First-principles data

With r2SCAN, we obtain for Si_Sb in ordered In0.5Ga0.5As0.75Sb0.25 (space group Fmm2, no. 42) (1 in 4) a substitution energy E_sub of 1.1 eV.
Calculations on RuAl (space group Amm2, no. 38) with PBEsol yield a mean atomic volume of 15 Å³/atom. When RuAl (Pm-3m) is measured, the volume is 13.39 Å³/atom (diffraction).
Calculations on BaPt4In6 (space group P-6m2) with r2SCAN yield an indium 5p occupation number per atom of 2.1 and a centre of gravity of the occupied In 5p states with respect to the Fermi energy of -3.63 eV.
With LAK, we obtain for a neutral Sn interstitial in Mg14NiSn (space group Amm2) (32-atom cell, from the pure elements) (remark: doubtful: it includes the strain energy of another functional's geometry) a defect formation enthalpy ΔHf of 0.7 eV.
With MS-B86bl, we obtain for RhCo2Ni8 (space group C2/m) a net spin moment of 0.9 μ_B/atom.
Calculations on Al3Ti deposited on amorphous SiO2 with r2SCAN with HSE06 band edges (remark: a learned potential made the glass; doubtful) yield a p-type Schottky barrier of 5.36 eV.
With r2SCAN, we obtain for GeSi2O6 (space group P3_2, no. 145) a mean atomic volume of 13 Å³/atom.
Calculations on TiMo5 (space group C2/m) with r2SCAN+D4 yield a net spin moment of 0.0 μ_B/atom.